Calculated properties

At the r2SCAN level, GdBiV2O8 [I-4m2] shows a cell volume per atom of 14.0 Å3/atom.
According to PBEsol, Sc<sub>6</sub>Mg<sub>6</sub>ReAu<sub>11</sub>Sn<sub>12</sub> [Pm, No. 6] has a cell volume per atom of 22.1 Å3/atom.
At the LDA level, ordered Ga<sub>0.5</sub>Al<sub>0.5</sub>P<sub>0.75</sub>Sb<sub>0.25</sub> [P3m1, No. 156] shows a cell volume per atom of 21.7 Å3/atom.
At the r2SCAN level, a random alloy of YMgZn0.238Al0.762 [P-62m] shows a cell volume per atom of 23.4 Å3/atom.
According to HSE06, FeRuAlP [Pmm2, No. 25] (1/1 superlattice) (remark: doubtful: the cell isn't fully relaxed) has a cell volume per atom of 13.6 Å3/atom.
According to r2SCAN, CaMg2P2 [P-3m1] has a cell volume per atom of 21.5 Å3/atom.
According to PET-MAD-S 1.6+D3(BJ) (machine-learned potential), CI5NS2 [P-1] (remark: doubtful: it relaxed to a cell whose proportions differ from the given one's by over 8%) has a cell volume per atom of 37.6 Å3/atom.
At the r²SCAN+rVV10 level, CsNaPtBi<sub>2</sub> [Cmcm, No. 63] shows a cell volume per atom of 32.9 Å3/atom.
At the PBEsol+D3(BJ) level, MgZnGeSe2S2 [C2] shows a cell volume per atom of 21.7 Å3/atom.
At the HSE06+D3 level, (SOF<sub>3</sub>)(BF<sub>4</sub>) [R3, No. 146] shows a cell volume per atom of 19.0 Å3/atom.
In the lab, Nb (Im-3m) shows a volume of 17.98 Å³/atom (diffraction). According to SOGGA, Nb [Cccm] has a cell volume per atom of 17.8 Å3/atom.
According to r2SCAN, Mg<sub>2</sub>ZrAlB<sub>8</sub> [Pm, No. 6] has a cell volume per atom of 9.5 Å3/atom.
According to r²SCAN+rVV10, Ba3NbP4 [Pnma] has a cell volume per atom of 28.8 Å3/atom.
At the r2SCAN level, La<sub>8</sub>Te [P-62m, No. 189] shows a cell volume per atom of 36.9 Å3/atom.
At the r²SCAN+rVV10 level, Al<sub>4</sub>N<sub>3</sub>P [R3m, No. 160] shows a cell volume per atom of 12.3 Å3/atom.
At the r2SCAN level, CuFeCr<sub>4</sub>Se<sub>8</sub> [F-43m, No. 216] shows a cell volume per atom of 20.4 Å3/atom.